{"compound": "CuAu6Zn5", "space_group": "Cmmm", "method": "r²SCAN", "shear modulus [GPa]": 20.5, "Young modulus [GPa]": 58.5, "negative ratio of transverse to axial strain": 0.43, "density [g/cm3]": 14.1, "bulk modulus [GPa]": 139, "elastic anisotropy (universal index)": 21}
{"compound": "AuInP2", "space_group": "C2/m", "method": "r²SCAN", "shear modulus [GPa]": 37.2, "Young modulus [GPa]": 93.8, "negative ratio of transverse to axial strain": 0.26, "density [g/cm3]": 7.54, "bulk modulus [GPa]": 59.2, "elastic anisotropy (universal index)": 2.0}
{"compound": "YPt6Ga", "space_group": "P4/mmm", "method": "r²SCAN", "shear modulus [GPa]": 64.6, "Young modulus [GPa]": 176, "negative ratio of transverse to axial strain": 0.36, "density [g/cm3]": 17.2, "bulk modulus [GPa]": 208, "elastic anisotropy (universal index)": 0.49}
{"compound": "C18H30CoN8O10", "space_group": "P-1", "method": "r²SCAN+rVV10", "shear modulus [GPa]": 7.2, "Young modulus [GPa]": 19.2, "negative ratio of transverse to axial strain": 0.33, "density [g/cm3]": 1.66, "bulk modulus [GPa]": 17.5, "elastic anisotropy (universal index)": 3.6}
{"compound": "Nb2PTe2", "space_group": "R-3m", "method": "r²SCAN+rVV10", "shear modulus [GPa]": 22.5, "Young modulus [GPa]": 58.1, "negative ratio of transverse to axial strain": 0.29, "density [g/cm3]": 6.77, "bulk modulus [GPa]": 38.8, "elastic anisotropy (universal index)": 5.0}
{"compound": "Ga2TeSe4", "space_group": "I4/m", "method": "r²SCAN+rVV10", "shear modulus [GPa]": 24.4, "Young modulus [GPa]": 56.4, "negative ratio of transverse to axial strain": 0.16, "density [g/cm3]": 5.36, "bulk modulus [GPa]": 25.7, "elastic anisotropy (universal index)": 0.45}
{"compound": "Sc4MgPdAl2", "space_group": "R-3m", "method": "r²SCAN", "shear modulus [GPa]": 43.8, "Young modulus [GPa]": 111, "negative ratio of transverse to axial strain": 0.27, "density [g/cm3]": 3.81, "bulk modulus [GPa]": 80.2, "elastic anisotropy (universal index)": 1.1}
{"compound": "hexagonal TaB2", "method": "r²SCAN", "shear modulus [GPa]": 206, "Young modulus [GPa]": 507, "negative ratio of transverse to axial strain": 0.23, "density [g/cm3]": 12.3, "bulk modulus [GPa]": 316, "elastic anisotropy (universal index)": 0.26, "experiment": "shear modulus 228 GPa (powder), Young's modulus 551 GPa, density 12.54 g/cm³ (hexagonal, theoretical density from lattice), bulk modulus 336.3 GPa (AlB2-type hexagonal, powder, equation of state from high-pressure X-ray diffraction)"}
{"compound": "BaSr2Y6O12", "space_group": "P-6", "method": "r²SCAN", "shear modulus [GPa]": 65.2, "Young modulus [GPa]": 166, "negative ratio of transverse to axial strain": 0.27, "density [g/cm3]": 5.47, "bulk modulus [GPa]": 120, "elastic anisotropy (universal index)": 0.14}
{"compound": "rock salt ScS", "space_group": "Fm-3m", "method": "r²SCAN+rVV10", "shear modulus [GPa]": 62, "Young modulus [GPa]": 156}
{"compound": "ThTaN3", "space_group": "Pnma", "method": "r²SCAN", "shear modulus [GPa]": 141, "Young modulus [GPa]": 358}
{"compound": "Se2F", "space_group": "P1", "method": "r²SCAN+rVV10", "shear modulus [GPa]": 9.8, "Young modulus [GPa]": 25.0, "negative ratio of transverse to axial strain": 0.27, "density [g/cm3]": 4.43, "bulk modulus [GPa]": 16.7, "elastic anisotropy (universal index)": 3.9}
{"compound": "LiPdH", "space_group": "P4/mmm", "method": "r²SCAN+rVV10", "shear modulus [GPa]": 43, "Young modulus [GPa]": 112}
{"compound": "ZrCoIrAl", "space_group": "F-43m", "method": "r²SCAN", "shear modulus [GPa]": 85.9, "Young modulus [GPa]": 224, "negative ratio of transverse to axial strain": 0.30, "density [g/cm3]": 10.1, "bulk modulus [GPa]": 188, "elastic anisotropy (universal index)": 0.24}
{"compound": "TlSe-type TlInS2", "space_group": "I4/mcm", "method": "r²SCAN+rVV10", "shear modulus [GPa]": 16, "Young modulus [GPa]": 43}
{"compound": "NiAl2Cr3S8", "space_group": "R3m", "method": "r²SCAN", "shear modulus [GPa]": 49.7, "Young modulus [GPa]": 127, "negative ratio of transverse to axial strain": 0.28, "density [g/cm3]": 3.59, "bulk modulus [GPa]": 95.3, "elastic anisotropy (universal index)": 0.08}
{"compound": "CoNb8N9", "space_group": "P-6m2", "method": "PBEsol", "shear modulus [GPa]": 165, "Young modulus [GPa]": 419}
{"compound": "ScHf3Pd4", "space_group": "Pm", "method": "r²SCAN", "shear modulus [GPa]": 30.8, "Young modulus [GPa]": 86.3, "negative ratio of transverse to axial strain": 0.40, "density [g/cm3]": 11.2, "bulk modulus [GPa]": 139, "elastic anisotropy (universal index)": 1.6}
{"compound": "YP2O7", "space_group": "Pa-3", "method": "r²SCAN", "shear modulus [GPa]": 26.0, "Young modulus [GPa]": 71.1, "negative ratio of transverse to axial strain": 0.37, "density [g/cm3]": 2.53, "bulk modulus [GPa]": 89.1, "elastic anisotropy (universal index)": 0.78}
{"compound": "La2RhPdAs2O2", "space_group": "P-4m2", "method": "r²SCAN", "shear modulus [GPa]": 40.1, "Young modulus [GPa]": 105, "negative ratio of transverse to axial strain": 0.31, "density [g/cm3]": 7.48, "bulk modulus [GPa]": 90.8, "elastic anisotropy (universal index)": 0.38}
{"compound": "Ti6AlC4", "space_group": "Cmcm", "method": "r²SCAN", "shear modulus [GPa]": 137, "Young modulus [GPa]": 332}
{"compound": "BaIn8", "space_group": "I4/mmm", "method": "r²SCAN", "shear modulus [GPa]": 10.5, "Young modulus [GPa]": 28.7, "negative ratio of transverse to axial strain": 0.36, "density [g/cm3]": 6.81, "bulk modulus [GPa]": 34.5}
{"compound": "Pd4Au5Ga", "space_group": "C2/m", "method": "r²SCAN", "shear modulus [GPa]": 39.5, "Young modulus [GPa]": 109, "negative ratio of transverse to axial strain": 0.39, "density [g/cm3]": 15.2, "bulk modulus [GPa]": 160, "elastic anisotropy (universal index)": 1.5}
{"compound": "MgCr4Se8", "space_group": "F-43m", "method": "r²SCAN", "shear modulus [GPa]": 19.7, "Young modulus [GPa]": 52.3, "negative ratio of transverse to axial strain": 0.33, "density [g/cm3]": 5.02, "bulk modulus [GPa]": 51.1, "elastic anisotropy (universal index)": 0.32}
{"compound": "CoNiPdPt", "space_group": "I-4m2", "method": "r²SCAN", "shear modulus [GPa]": 83.5, "Young modulus [GPa]": 221, "negative ratio of transverse to axial strain": 0.32, "density [g/cm3]": 13.2, "bulk modulus [GPa]": 206, "elastic anisotropy (universal index)": 0.97}
{"compound": "Ti3PdZn2", "space_group": "Pmmm", "method": "r²SCAN", "shear modulus [GPa]": 56.8, "Young modulus [GPa]": 149, "negative ratio of transverse to axial strain": 0.31, "density [g/cm3]": 6.85, "bulk modulus [GPa]": 128, "elastic anisotropy (universal index)": 1.8}
{"compound": "ordered CoIn0.5Ga0.5", "space_group": "P4/mmm", "method": "r²SCAN", "shear modulus [GPa]": 70.4, "Young modulus [GPa]": 180, "negative ratio of transverse to axial strain": 0.28, "density [g/cm3]": 9.29, "bulk modulus [GPa]": 133, "elastic anisotropy (universal index)": 0.64}
{"compound": "Cu2CdSnSe2S2", "space_group": "C2", "method": "r²SCAN", "shear modulus [GPa]": 24, "Young modulus [GPa]": 64}
{"compound": "Sc7V9O24", "space_group": "P1", "method": "r²SCAN+U", "shear modulus [GPa]": 84.5, "Young modulus [GPa]": 222, "negative ratio of transverse to axial strain": 0.31, "density [g/cm3]": 4.35, "bulk modulus [GPa]": 196, "elastic anisotropy (universal index)": 0.07}
{"compound": "Tm2MnGe4O12", "space_group": "Cmme", "method": "r²SCAN+U", "shear modulus [GPa]": 63, "Young modulus [GPa]": 164}
{"compound": "Hf2FeCo2IrAl2", "space_group": "P-4m2", "method": "r²SCAN", "shear modulus [GPa]": 96.5, "Young modulus [GPa]": 244, "negative ratio of transverse to axial strain": 0.26, "density [g/cm3]": 11.4, "bulk modulus [GPa]": 172, "elastic anisotropy (universal index)": 0.18}
{"compound": "Mg2TiO3", "space_group": "P-3m1", "method": "r²SCAN+U", "shear modulus [GPa]": 124, "Young modulus [GPa]": 296}